Computed values

HSE06 + spin-orbit coupling predicts that electron transport in Ta2Ba2O7 (Imma) has a max. power factor/τ (Seebeck magnitude ≥ 100 μV/K, T = 300 K) of 3.4 ×10¹⁰ W/(m K² s) and a max. power factor/τ (Seebeck magnitude ≥ 100 μV/K, T = 600 K) of 13 ×10¹⁰ W/(m K² s). vdW-DF-cx predicts that InCdPdPt (Pmmm) has an electronic DOS in a window of about ±0.2 eV centered on the Fermi energy of 0.392 states/eV per atom. r2SCAN gives Sn4PtY (Cmcm) a volume-normalised absorption cross-section of a small spherical particle in water over 400–700 nm of 12 μm²/μm³ and a volume-normalised absorption cross-section of a small spherical particle in water over 700–1350 nm of 3.7 μm²/μm³. r²SCAN + spin-orbit coupling gives p-type carriers in M'-yttrium tantalate (P2/c) a Seebeck coefficient α for a doping density of 1e+18/cm³ at 900 K of 815 uV/K, a Seebeck coefficient α for a doping density of 1e+19/cm³ at 900 K of 616 uV/K, a Seebeck coefficient α for a doping density of 1e+20/cm³ at 900 K of 420 uV/K and a Seebeck coefficient α for a doping density of 1e+21/cm³ at 900 K of 237 uV/K. r2SCAN gives AlZn2Ni3 (P4/mmm) (remark: metallic, and in good metals electrons carry most of the heat) a bulk-to-shear modulus ratio of 3.43, a longitudinal wave velocity of 5.47 km s⁻¹, a sound velocity vT (shear mode) of 2.51 km s⁻¹, a Debye sound velocity vD of 2.82 km s⁻¹, a Debye temperature (ΘD) of 371 K and a lower limit of lattice thermal conductivity of 1.1 W m⁻¹ K⁻¹. HSE06 predicts that H_O in amorphous O66.67Hf33.33 (remark: this method failed its lab check; a learned potential made the glass; the carrier often lies away from the defect) has a standard deviation of the (+1/-1) charge transition level above the VBM across sites of 0.10 eV. r2SCAN predicts that BaPt5Ge2 (Immm) has a minimum Grüneisen parameter of zone-center modes above 50 cm⁻¹ of 1.54, a mode Grüneisen parameter of the highest-frequency zone-center phonon of 1.83, a slope of wavenumber versus pressure for the highest mode at the Brillouin zone centre of 3.22 cm⁻¹ per GPa, a frequency of the highest optical mode at q = 0 neglecting LO–TO splitting of 250 cm-1, a pressure-induced shift rate of the highest-frequency Raman peak of 3.22 cm⁻¹ per GPa and a bulk modulus under hydrostatic pressure of 142 GPa. r2SCAN gives Zn6Cu2Mg (Immm) an abs(CQ) for Cu of 2.48 MHz and a highest ν_NQR(Cu) of 1.26 MHz. r2SCAN gives PuSc3S6 (P21/m) an energy separation to the next valence band of the same spin of 0.00 eV. PBEsol gives Zn5Be2S7 (R3m) (+3% biaxial strain in the (0001) plane) a theoretical E_gap of 2.4 eV. r2SCAN predicts that Ca2IrC2 (P-3m1) has a distance between nearest carbon atoms of 1.31 angstrom, an Ir–C nearest-neighbor distance of 1.99 angstrom and a Ca–C nearest-neighbor distance of 2.68 angstrom. rev-vdW-DF2 predicts that alpha-molybdenum ditelluride has a lowest zone-centre optic mode frequency (negative when imaginary) of 24.59 cm-1, a directionally averaged lattice thermal conductivity κL at 300 K of 15.89 W m⁻¹ K⁻¹, a κL perpendicular to c at 300 K of 22.50 W m⁻¹ K⁻¹, a c-axis lattice thermal conductivity at 300 K of 2.683 W m⁻¹ K⁻¹ and a κl,avg (300 K, no isotope scattering) of 16.93 W m⁻¹ K⁻¹. In experiments on it, the thermal conductivity is 2.5 W/(m K) (single crystal, along c, 300 K, TDTR) and the thermal conductivity is 19 W/(m K) (single crystal, in the basal plane, 300 K, beam-offset TDTR). r2SCAN gives Ga2Pt4Ni3 (C2/m) a net magnetic moment μ of 0.2 μ_B/atom. rMS-RPBEl predicts that Ti_Cu in roquesite (copper indium sulfide) (25% Ti) (remark: doubtful: the moment doesn't fit the electron count, so bands are partly filled on this k-mesh) has a total spin moment ms of the cell of 2.293 Bohr magnetons and a largest single-site spin moment (m_max) of 1.456 Bohr magnetons. HSE06+D3 gives a 2D sheet of BaSeS (Cmcm) (2 layers) a cleaving energy of 0.3 J/m^2. r²SCAN+rVV10 gives TlGdMnS3 (Cmcm) an electron effective mass for density of states calculations of 4.4 m₀, an effective density of states in the conduction band at 300 K of 2.3e+20 cm^-3, an energy distance to the next-lowest conduction band with the same spin orientation of 0.08 eV, an effective mass of a hole (m*h) of 1.6 m₀, a density-of-states mass md* for holes of 2.7 m₀ and a 300 K effective density of valence-band states NV of 1.1e+20 cm^-3.